First-principles data

| Crystal | Symmetry | Case | Method | Remark | Result | observed |
|---|---|---|---|---|---|---|
| GaAl5SbAs5 | Pmm2 | +3% shear strain between [100] and [010] | GFN1-xTB (tight binding) | - | total energy per atom referenced to zero strain 1.138 meV atom⁻¹; σ_shear 0.534 GPa | - |
| Ga2Te5 (gallium telluride) | No. 9 | - | r2SCAN+rVV10 | - | K/G 1.63; longitudinal wave velocity 2.55 km/s; shear-wave speed cs 1.48 km/s; mean sound velocity vm 1.65 km/s; characteristic Debye temperature Θ 154 K; glass limit of κ_lat 0.30 W/m-K | - |
| InZnON | No. 26 | conduction electrons | HSE06 + SOC | - | (S²σ/τ)_max at T = 300 K 1.4 ×10¹⁰ W/(m K² s); (S²σ/τ)_max at T = 600 K 4.0 ×10¹⁰ W/(m K² s); (S²σ/τ)_max at T = 900 K 7.2 ×10¹⁰ W/(m K² s) | - |
| Ca2Re2O7 (calcium rhenium oxide) | No. 36 | - | r²SCAN | - | G-modulus 67 GPa; Young's modulus (Y) 172 GPa | - |
| Mg-Ti compound MgTi2 | No. 63 | - | r²SCAN | - | G-modulus 42.8 GPa; Young's modulus (Y) 108 GPa; Poisson coefficient 0.27; crystallographic density Dx 3.53 g/cm3; modulus of hydrostatic compression 77.0 GPa; universal anisotropy factor AU 1.4 | - |
| Mg2Ti3O8 | P63mc | interstitial O, in the growth that favours it most | r2SCAN with HSE06 band edges | further charges may be stable | formation energy at the VBM for charge state 0 2.76 eV; formation energy at the VBM for charge state -1 5.89 eV | - |
| ScGdS2I2 | No. 25 | - | r2SCAN+rVV10 | - | b-axis electron effective mass 0.92 m₀; effective mass of electrons along the crystallographic a axis 1.7 m₀; electron effective mass along c 14 m₀ | - |
| InP (indium phosphide) | - | P–Si complex (P(In)–Si(In)) | r²SCAN | - | complex binding energy (isolated defects minus complex) for (P(In)-Si(In))³⁺ from P(In)²⁺ + Si(In)⁺ -0.67 eV; complex binding energy (isolated defects minus complex) for (P(In)-Si(In))²⁺ from P(In)⁺ + Si(In)⁺ -0.02 eV; complex binding energy (isolated defects minus complex) for (P(In)-Si(In))⁺ from P(In)⁰ + Si(In)⁺ 0.52 eV | - |
| CaBiNiO5 (calcium bismuth nickel oxide) | No. 14 | - | r2SCAN+U | - | largest spin magnetic moment in an atom-centered sphere 1.94 μ_B; average spin splitting within 1 eV below the valence band maximum 0.012 eV; avg. spin splitting (CBM to CBM + 1 eV) 0.010 eV; energy change from the most favourable altermagnetic order to the most favourable competing order 0.4 meV per magnetic atom | - |
| Na2Ca2AsP | P-4m2 | - | r²SCAN | - | a 4.835 Å; unit-cell parameter c 6.840 Å; crystallographic density Dx 2.410 g/cm3; average distance from each atom to its closest neighbor 2.948 Å; Na–neighbour distance averaged over the 4 closest atoms 2.961 Å | - |
| C13H9BF2N2O | No. 9 | - | r2SCAN+rVV10 | - | 11 component of the elastic stiffness tensor in Voigt notation 18.4 GPa; 12 component of the elastic stiffness tensor in Voigt notation 6.8 GPa; 13 component of the elastic stiffness tensor in Voigt notation 11.7 GPa; 22 component of the elastic stiffness tensor in Voigt notation 18.5 GPa; 23 component of the elastic stiffness tensor in Voigt notation 5.6 GPa; 33 component of the elastic stiffness tensor in Voigt notation 17.7 GPa | - |
| Ca3AgIn3Sn2 | P-62m | - | r²SCAN | - | 3d-projected local density of states at the Fermi level per eV per calcium atom 0.16; 4d-projected local density of states at the Fermi level per eV per silver atom 0.040; 5s-projected local density of states at the Fermi level per eV per indium atom 0.076; 5p-projected local density of states at the Fermi level per eV per indium atom 0.20; 5s-projected local density of states at the Fermi level per eV per tin atom 0.028; 5p-projected local density of states at the Fermi level per eV per tin atom 0.21 | - |
| C3H6O | P21/c | at 1.5 GPa | HSE06+BSE | - | EB of the lowest-lying direct exciton 3.099 eV; first bright exciton energy EX 4.017 eV | - |
| ScCoP (scandium cobalt phosphide) | No. 157 | neutral P vacancy (next to 6 Co and 3 Sc), 27-atom cell | GGA-PBEsol | - | electronic DOS in a window of about ±0.4 eV centered on the Fermi energy 0.646 states/eV per atom; spin polarisation near the Fermi level 1.49 %; total spin moment ms of the cell 1.242 μ_B; largest local spin magnetic moment μ_spin 0.385 μ_B | - |
| Mo(100)–single-layer PbI2 interface | - | - | r2SCAN+rVV10 | the sheet didn't stay whole | work of adhesion W_adh for rigid separation 2.612 J m⁻²; equilibrium interlayer distance deq 2.174 Å; contact work function 3.907 eV; change in vacuum level upon adsorption of the 2D material 0.898 eV | - |
| MgPTe3 | No. 12 | - | r2SCAN+rVV10 | - | sliding energy barrier 1.95 meV/Å²; interlayer slip barrier (harder-to-shear interface if there are two) 1.95 meV/Å² | - |
| Mn3LiS4F2 | No. 164 | Se atom occupying a S lattice site (3-fold site), 1 in 12 | rVV10 | - | a 3.443 Å; unit-cell parameter c 15.87 Å; mean dopant–neighbour distance over the 3 closest atoms 2.506 Å; change in cell volume per atom 1.128 % | - |
| Ti-Mn-Ru compound TiMnRu2 | No. 123 | - | r²SCAN | - | volume 14 Å³ per atom | - |
| CoBr2 (cobalt bromide) | No. 164 | on the r2SCAN+U+rVV10 structure | r2SCAN+DMFT on the frontier bands at 600 K, paramagnetic | - | calculated bandgap 2.2 eV | CoBr2 (P-3m1): band gap 3.0 eV (film, 1 layer, scanning tunnelling spectroscopy) |
| MgCd5S2Te4 | P3m1 | at 3 GPa | HSE | - | lowest Γ-point phonon frequency excluding acoustic modes (imaginary reported as negative) 17.61 cm⁻¹ | - |
| alpha-Cu3V2O8 | P-1 | - | r2SCAN+U with the gap of HSE06, with independent particles | - | film k at 365 nm 0.08; film refractive index at 365 nm 2.53 | - |
| Li4GeSe4 | Cmcm | - | r²SCAN | - | calculated bandgap 1.8 eV | - |
| SrSnN2 (strontium tin nitride) | No. 122 | - | GGA-PBEsol | - | lowest Γ-point phonon frequency excluding acoustic modes (imaginary reported as negative) 113.3 cm⁻¹ | - |
| Pb2V2O7 (lead vanadium oxide) | No. 14 | - | r2SCAN+U | - | calculated smallest valence-to-conduction band separation at the same k-point 3.20 eV | - |